HSE run on Ca₂Mg₂Au₄AlGa (space group C222) finished: V/N = 21.5 Å3/atom
HSE run on Al₂Mo₃O₁₂ (space group Pbcn) finished: V/N = 15.4 Å3/atom
HSE run on stannite Cu₂CdSiTe₄ (space group I-42m) finished: V/N = 28.2 Å3/atom
HSE06+D3 run on PtWCl6 (space group P-1) finished: V/N = 22.4 Å3/atom
r2SCAN+rVV10 run on BiHfS₃ (space group Pnma) finished: V/N = 27.7 Å3/atom
r2SCAN+U run on BaCu₂(TeO₃)₂Cl₂ (space group P2₁) finished: V/N = 17.6 Å3/atom
PET-OMat-S (machine-learned potential) run on PbSn₂Se₃ (space group Immm), +2.25% biaxial strain in the (001) plane finished: V/N = 29.3 Å3/atom
r²SCAN run on CaGeO₃ (space group C2/c) finished: V/N = 14.1 Å3/atom [measured: CaGeO3 (Pnma): volume 10.32 Å³/atom (diffraction)]
r²SCAN run on W₂N₃ (space group Cm) finished: V/N = 10.9 Å3/atom
rVV10 run on SnSe (space group P63mc) finished: V/N = 30.3 Å3/atom [measured: SnSe (Fm-3m): volume 27.27 Å³/atom (diffraction)]
r2SCAN-L run on FrZnAs (space group P-6m2) finished: V/N = 31.7 Å3/atom
r²SCAN run on K₄Pt₃Bi₂ (space group P-62m) finished: V/N = 26.8 Å3/atom